{"formula": "LaCoAl3", "sg": "I4mm, #107", "case": "without spin polarization", "xc": "DFT (r2SCAN)", "mass per unit volume [g/cm³]": 4.82, "E_coh [eV atom⁻¹]": 4.26, "density of states at the Fermi level [per eV per atom]": 0.81}
{"formula": "Pt2SeS3", "sg": "P63mc, #186", "xc": "r²SCAN+rVV10", "mass per unit volume [g/cm³]": 7.81, "E_coh [eV atom⁻¹]": 4.47}
{"formula": "W2MoS6", "sg": "Cm", "case": "sheet, 1 layer", "xc": "rVV10", "energy of cleavage [J/m²]": 0.45}
{"formula": "Yb3Mg3GaAl2", "sg": "P-62m, #189", "xc": "DFT (r2SCAN)", "mass per unit volume [g/cm³]": 5.56, "E_coh [eV atom⁻¹]": 2.67, "density of states at the Fermi level [per eV per atom]": 1.089}
{"formula": "LiSrLuN2", "sg": "P3m1, #156", "xc": "DFT (r2SCAN)", "mass per unit volume [g/cm³]": 6.47, "energy relative to competing phases [meV per atom]": 33, "E_coh [eV atom⁻¹]": 4.62}
{"formula": "tetradymite (Bi2Te2S)", "sg": "R-3m", "case": "sheet, 1 layer", "xc": "r²SCAN+D3(BJ)", "energy of cleavage [J/m²]": 0.31}
{"formula": "PdPtTe2", "sg": "R3m, #160", "xc": "vdW-DF-cx", "mass per unit volume [g/cm³]": 10.27, "energy relative to competing phases [meV per atom]": 65, "density of states at the Fermi level [per eV per atom]": 0.53}
{"formula": "CsPbAs", "sg": "C2/m, #12", "xc": "r²SCAN+rVV10", "mass per unit volume [g/cm³]": 5.87, "energy relative to competing phases [meV per atom]": 44, "E_coh [eV atom⁻¹]": 2.77}
{"formula": "thorutite (thorium titanate)", "expt.": "volume = 12.86 Å³/atom (diffraction)", "xc": "DFT (r2SCAN)", "average volume per atom [A^3/atom]": 12.9}
{"formula": "La3TaAs5", "sg": "P63/m, #176", "case": "without spin polarization", "xc": "DFT (r2SCAN)", "enthalpy of formation [eV atom⁻¹]": -1.34}
{"formula": "NaBaSi2O6", "sg": "Fm-3m", "xc": "DFT (r2SCAN)", "volumetric heat capacity at 298 K in the harmonic approximation (r2SCAN) [MJ/(m³·K)]": 3.25}
{"formula": "CaPtSi", "sg": "P213, #198", "xc": "DFT (r2SCAN)", "mass per unit volume [g/cm³]": 6.85, "energy relative to competing phases [meV per atom]": -34, "E_coh [eV atom⁻¹]": 5.22, "density of states at the Fermi level [per eV per atom]": 0.18}
{"formula": "CsPbSb", "sg": "Imm2, #44", "xc": "DFT (r2SCAN)", "enthalpy of formation [eV atom⁻¹]": -0.45}
{"formula": "LiCu3O2", "sg": "R-3m", "case": "temperature: 300, bands: hse06, carriers: holes, doping: 19", "xc": "strained cells' stresses (r²SCAN)", "P-wave modulus M as provided to AMSET [GPa]": 109}
{"formula": "Fe7PtN", "sg": "I-4m2", "case": "double counting: fixed, kelvin: 600", "xc": "PBEsol+DMFT at 600 K with a fixed double counting, paramagnetic", "paramagnetic DMFT band gap [eV]": 0.0, "largest long-lived local moment along one axis in paramagnetic DMFT [μB]": 2.7, "largest instantaneous local magnetic moment along one axis from DMFT [μB]": 2.85}
{"formula": "ScMg3", "sg": "Pm-3m", "case": "on the lattice of ScIn3", "xc": "DFT (PBE)", "K0 [GPa]": 42}
{"formula": "MgZnO2", "sg": "R-3m, #166", "case": "+3% (0001) biaxial strain", "xc": "rigid-ion Morse (force field)", "average volume per atom [A^3/atom]": 9.7}
{"formula": "Y2AlN3", "sg": "P-3m1, #164", "xc": "MACE-MPA-0 (machine-learned potential)", "average volume per atom [A^3/atom]": 12.6}
{"formula": "NbTiMo2", "sg": "Fm-3m, #225", "xc": "PET-MAD-S 1.6 (machine-learned potential)", "wavenumber of the lowest-lying optical phonon at the Brillouin zone centre (negative if imaginary) [cm-1]": 151.6}
{"formula": "KCo2O3", "sg": "Cc, #9", "case": "transition: Curie", "xc": "r²SCAN+U fit to orders", "Curie–Weiss temperature ΘCW from exchange parameters fitted to magnetic orderings [K]": -666}
{"formula": "CsCuHfS3", "sg": "Cmcm, #63", "xc": "r²SCAN, of the electrons alone, at long wavelengths", "birefringence magnitude": 0.670}
{"formula": "KRh2P2", "sg": "I4/mmm", "xc": "DFT-LDA", "mass per unit volume [g/cm³]": 5.46, "density of states at the Fermi level [per eV per atom]": 0.27}
{"formula": "NaAlSi", "sg": "P4/nmm, #129", "xc": "WC", "density of states N(E) averaged over approximately EF ± 0.2 eV [states/eV per atom]": 0.142}
{"formula": "BaAgBi", "sg": "P63/mmc", "xc": "DFT (PBEsol)", "enthalpy of formation [eV atom⁻¹]": -0.68}